First-principles data

orthorhombic Rb₂TlSn₃F₉ (rubidium thallium tin fluoride) [No. 38] / HSE06 / computed band gap: 4.45 eV
hexagonal Pt-Cu-Al compound PtCuAl₂ [No. 187] / LDA / computed band gap: 0.00 eV
B1 rubidium iodide, at 4 GPa / GLLB-SC / computed band gap: 7.30 eV; vs observed: RbI (rock salt, Fm-3m) at ambient pressure: band gap = 6.3 eV (mostly low-temperature values)
monoclinic PbZn₁₁P₄I₁₂ [No. 6] / HSE06 / computed band gap: 2.56 eV
tetragonal LiBSiO₄ [No. 82], -0.8% biaxial strain in the (001) plane / HSE06@PBE / computed band gap: 8.54 eV
hexagonal boron nitride [No. 187], -1.5% biaxial strain in the (0001) plane / GW (G0W0 from PBE) / computed band gap: 6.08 eV; vs observed: unstrained BN (P-6m2): optical gap = 6.04 eV (deep-UV cryogenic micro-photoluminescence of the exciton)
Nowotny–Juza lithium zinc phosphide, -1.5% uniaxial strain along [001], other dimensions held / GW (G0W0 from PBEsol) / computed band gap: 1.64 eV; vs observed: unstrained LiZnP (F-43m): band gap = 2.04 eV (direct)
tetragonal cobalt dioxide [No. 122] / r²SCAN+U / computed band gap: 1.62 eV
GaBP2 [P3m1] / PBE0 / computed band gap: 1.73 eV
Tl2FeIF4 [Amm2] / HSE06 / computed band gap: 1.31 eV
monoclinic Ba₂CaTaO₅(OH) [No. 8] / HSE06 / computed band gap: 5.60 eV
zinc-blende AlAs [F-43m], -0.8% biaxial strain in the (111) plane / HSE03 / computed band gap: 1.89 eV; vs observed: unstrained AlAs (zincblende, F-43m): band gap = 2.15 eV (300 K, indirect)